Simulation summary

PBEsol+DMFT gives Ba2NbO6Ti (Fm-3m, No. 225) (under 4 GPa) an electronic specific heat coefficient of 8.42 mJ/(mol K²). r²SCAN+rVV10 predicts that CrRb3Sc3Te8 (R-3m, No. 166) has an E above hull of 44 meV atom⁻¹, an atomisation energy per atom of 3.81 eV atom⁻¹, an electronic DOS g(E_F) of 0.16 per eV per atom, an unrenormalized Sommerfeld coefficient γ_0 of 5.5 mJ/(mol K²), a crystal density of 4.72 g/cc and a formation energy with SOC of -1.211 eV atom⁻¹. PBEsol+DMFT gives D022 vanadium trialuminide (VAl3) (I4/mmm, No. 139) (under biaxial strain of +1% in the (110) plane) an electronic specific heat coefficient of 3.144 mJ/(mol K²). PBEsol+DMFT predicts that a (001) slab of CrW (Imma, No. 74) (17.0 Å slab) has an electronic specific heat coefficient of 4.164 mJ/(mol K²). r2SCAN predicts that Ta8TiW2 (C2/m, No. 12) has an E above hull of 23 meV atom⁻¹, an atomisation energy per atom of 7.69 eV atom⁻¹, an electronic DOS g(E_F) of 1.03 per eV per atom, an unrenormalized Sommerfeld coefficient γ_0 of 26.7 mJ/(mol K²), a crystal density of 16.06 g/cc and a formation energy with SOC of -0.025 eV atom⁻¹. PBEsol+DMFT gives Cu2MgN4W (I-42m, No. 121) (+1.5% strain applied along the [100] axis) an electronic specific heat coefficient of 10.808 mJ/(mol K²). r²SCAN+rVV10 predicts that 1T-TiSe2 (P-3m1) has an E above hull of 0.0 meV atom⁻¹, an atomisation energy per atom of 4.74 eV atom⁻¹, an electronic DOS g(E_F) of 0.18 per eV per atom, an unrenormalized Sommerfeld coefficient γ_0 of 1.26 mJ/(mol K²) and a crystal density of 5.17 g/cc. Experimentally, it has a cohesive energy of 4.49 eV per atom (heats of formation) and a density of 5.26 g/cm³ (hexagonal). r2SCAN predicts that Au3Sb4Tm3 (I-43d, No. 220) has a heat capacity at 50 K and constant volume of 133 J/(mol K), a heat capacity at 100 K and constant volume of 206 J/(mol K), a heat capacity at 200 K and constant volume of 237 J/(mol K), a heat capacity at 298 K and constant volume of 244 J/(mol K), a heat capacity at 600 K and constant volume of 248 J/(mol K) and a heat capacity at 1000 K and constant volume of 249 J/(mol K). PBEsol+DMFT gives a (110) slab of Nb2TiV (F-43m, No. 216) (4.5 Å slab) an electronic specific heat coefficient of 33.240 mJ/(mol K²). r²SCAN+rVV10 gives Na3PTe4 (I-43m) an E above hull of 42 meV atom⁻¹, an atomisation energy per atom of 2.73 eV atom⁻¹, an electronic DOS g(E_F) of 0.05 per eV per atom, an unrenormalized Sommerfeld coefficient γ_0 of 0.88 mJ/(mol K²), a crystal density of 4.25 g/cc and a formation energy with SOC of -0.608 eV atom⁻¹. r2SCAN predicts that Cu9In4 with Bi on 8 of 16 In sites (remark: it fails the test of stability) has a volume change on formation from the elements of -7.76 %, a heat of formation (ΔH_form) of 0.104 eV/atom and a decomposition energy (compound minus competing phases) of 0.12 eV/atom. r²SCAN+U predicts that PbNiF6 (R-3) has a heat capacity at 50 K and constant volume of 37.6 J/(mol K), a heat capacity at 100 K and constant volume of 88.0 J/(mol K), a heat capacity at 200 K and constant volume of 145.6 J/(mol K), a heat capacity at 298 K and constant volume of 170.4 J/(mol K), a heat capacity at 600 K and constant volume of 191.2 J/(mol K) and a heat capacity at 1000 K and constant volume of 196.8 J/(mol K). r2SCAN predicts that Au6Ba2PtZn (C2/m, No. 12) has an E above hull of 97 meV atom⁻¹, an atomisation energy per atom of 3.73 eV atom⁻¹, an electronic DOS g(E_F) of 0.39 per eV per atom, an unrenormalized Sommerfeld coefficient γ_0 of 9.2 mJ/(mol K²), a crystal density of 11.72 g/cc and a formation energy with SOC of -0.546 eV atom⁻¹. r2SCAN gives CaN2Ti (Pmmn, No. 59) a S_vib(50 K) of 3.2 J/(mol K), a S_vib(100 K) of 16.0 J/(mol K), a S_vib(200 K) of 47.6 J/(mol K), a S_vib(298 K) of 74.4 J/(mol K), a S_vib(600 K) of 134.0 J/(mol K) and a S_vib(1000 K) of 182.4 J/(mol K). r2SCAN predicts that LiO4PRb2 (Cmc21, No. 36) has a heat capacity at 50 K and constant volume of 46.4 J/(mol K), a heat capacity at 100 K and constant volume of 81.6 J/(mol K), a heat capacity at 200 K and constant volume of 120.8 J/(mol K), a heat capacity at 298 K and constant volume of 145.6 J/(mol K), a heat capacity at 600 K and constant volume of 179.2 J/(mol K) and a heat capacity at 1000 K and constant volume of 191.2 J/(mol K). PBEsol+DMFT gives La2RuZn4 (P4/nmm, No. 129) an electronic specific heat coefficient of 4.991 mJ/(mol K²). r2SCAN predicts that NaPd5As2 (Immm) has an E above hull of 15 meV atom⁻¹, an atomisation energy per atom of 3.83 eV atom⁻¹, an electronic DOS g(E_F) of 0.43 per eV per atom, an unrenormalized Sommerfeld coefficient γ_0 of 8.08 mJ/(mol K²) and a crystal density of 8.45 g/cc. r2SCAN predicts that BaO9Ru3 (P21/m, No. 11) has an E above hull of 89 meV atom⁻¹, an atomisation energy per atom of 4.92 eV atom⁻¹, an electronic DOS g(E_F) of 0.36 per eV per atom, an unrenormalized Sommerfeld coefficient γ_0 of 10.9 mJ/(mol K²) and a crystal density of 5.82 g/cc. PBEsol+DMFT gives CFe2RuZn (P4/mmm, No. 123) an electronic specific heat coefficient of 78.90 mJ/(mol K²). r2SCAN gives arsenopyrite iron arsenic sulfide (FeAsS) (under 4.5 GPa) a min. optical phonon freq. at Γ (imag. as negative) of 151.1 cm-1, a directionally averaged linear coefficient of thermal expansion (CTE) at 300 K of 6.545 ppm/°C, a Grüneisen constant γ at 300 K of 1.360, a heat capacity at 300 K under constant pressure of 63.21 J/(mol K) and an entropy at 298.15 K of 59.25 J/(mol K). Measurements on FeAsS (P21/c) at ambient pressure find a linear thermal expansion coefficient of 10.3 10⁻⁶/K (300 to 673 K, in situ synchrotron X-ray diffraction) and a heat capacity of 68.43 J/(mol K) (298.15 K, calorimetry from 5 K to above 600 K). Measurements on FeAsS (arsenopyrite, P21/c) at ambient pressure find a standard entropy of 68.5 J/(mol K) (298 K). r2SCAN predicts that Co8MgZr3 (R3m, No. 160) has an E above hull of 17 meV atom⁻¹, an atomisation energy per atom of 4.90 eV atom⁻¹, an electronic DOS g(E_F) of 1.00 per eV per atom, an unrenormalized Sommerfeld coefficient γ_0 of 28.2 mJ/(mol K²) and a crystal density of 7.77 g/cc. r2SCAN gives PdCrSnO6 (P42nm) a S_vib(50 K) of 5.4 J/(mol K), a S_vib(100 K) of 27.0 J/(mol K), a S_vib(200 K) of 88.2 J/(mol K), a S_vib(298 K) of 144.9 J/(mol K), a S_vib(600 K) of 276.3 J/(mol K) and a S_vib(1000 K) of 384.3 J/(mol K). r2SCAN gives IrBiP (P21/c) a heat capacity at 50 K and constant volume of 20.4 J/(mol K), a heat capacity at 100 K and constant volume of 42.6 J/(mol K), a heat capacity at 200 K and constant volume of 61.5 J/(mol K), a heat capacity at 298 K and constant volume of 68.1 J/(mol K), a heat capacity at 600 K and constant volume of 72.9 J/(mol K) and a heat capacity at 1000 K and constant volume of 74.1 J/(mol K). r2SCAN predicts that CuPdTi2 (I4/mmm, No. 139) has an E above hull of 80 meV atom⁻¹, an atomisation energy per atom of 4.64 eV atom⁻¹, an electronic DOS g(E_F) of 0.74 per eV per atom, an unrenormalized Sommerfeld coefficient γ_0 of 7.00 mJ/(mol K²) and a crystal density of 7.46 g/cc. PET-OMAD-S (machine-learned potential) gives BaCa2As2 (P-3m1) a min. optical phonon freq. at Γ (imag. as negative) of 74.32 cm-1, a directionally averaged linear coefficient of thermal expansion (CTE) at 300 K of 16.76 ppm/°C, a CTE perpendicular to c at 300 K of 22.47 ppm/°C, an α_c at 300 K of 5.351 ppm/°C, a Grüneisen constant γ at 300 K of 1.431 and a heat capacity at 300 K under constant pressure of 122.70 J/(mol K). PBEsol+DMFT gives Pt2Se8VZr (P2/m, No. 10) an electronic specific heat coefficient of 37.94 mJ/(mol K²). PBEsol+DMFT predicts that AuNi3Sb8 (R-3, No. 148) has an electronic specific heat coefficient of 11.94 mJ/(mol K²). r2SCAN predicts that Ge2NiTi2 (C2/m, No. 12) has an E above hull of 84 meV atom⁻¹, an atomisation energy per atom of 4.99 eV atom⁻¹, an electronic DOS g(E_F) of 0.58 per eV per atom, an unrenormalized Sommerfeld coefficient γ_0 of 6.85 mJ/(mol K²) and a crystal density of 6.75 g/cc. r2SCAN gives TiMnRu2 (Fm-3m) an E above hull of 32 meV atom⁻¹, an atomisation energy per atom of 5.58 eV atom⁻¹, an electronic DOS g(E_F) of 0.70 per eV per atom, an unrenormalized Sommerfeld coefficient γ_0 of 6.56 mJ/(mol K²) and a crystal density of 9.06 g/cc. r2SCAN predicts that LaN2Rh2Sr (P-4m2, No. 115) has an E above hull of 0.0 meV atom⁻¹, an atomisation energy per atom of 5.22 eV atom⁻¹, an electronic DOS g(E_F) of 0.32 per eV per atom, an unrenormalized Sommerfeld coefficient γ_0 of 4.62 mJ/(mol K²) and a crystal density of 6.99 g/cc. r²SCAN+rVV10 predicts that Te (tellurium) (R-3, No. 148) has a heat capacity at 50 K and constant volume of 15.2 J/(mol K), a heat capacity at 100 K and constant volume of 21.5 J/(mol K), a heat capacity at 200 K and constant volume of 24.0 J/(mol K), a heat capacity at 298 K and constant volume of 24.5 J/(mol K), a heat capacity at 600 K and constant volume of 24.8 J/(mol K) and a heat capacity at 1000 K and constant volume of 24.9 J/(mol K). Experiment gives Te (γ-Se type, P3121) a heat capacity of 25.6 J/(mol K). r²SCAN+U gives F6Fe2Mn (P42/mnm, No. 136) a heat capacity at 50 K and constant volume of 36.9 J/(mol K), a heat capacity at 100 K and constant volume of 99.0 J/(mol K), a heat capacity at 200 K and constant volume of 169.2 J/(mol K), a heat capacity at 298 K and constant volume of 195.3 J/(mol K), a heat capacity at 600 K and constant volume of 216.0 J/(mol K) and a heat capacity at 1000 K and constant volume of 221.4 J/(mol K).